MgCdSe2 in Amm2, +1% biaxial strain in the (100) plane by hybrid DFT (HSE06) → lattice constant a 4.405 Å, lattice constant b 9.009 Å, lattice constant c 11.92 Å, density 4.139 g/cm³, mean distance to the nearest neighbour 2.602 Å, shortest distance from Cd to its first shell of neighbours 2.653 Å
rhombohedral CsGeBr3 in R3m by hybrid DFT (HSE06) → lattice constant a 8.017 Å, lattice constant c 10.217 Å; vs observed: a = 7.905, c = 9.976 Å (powder X-ray diffraction)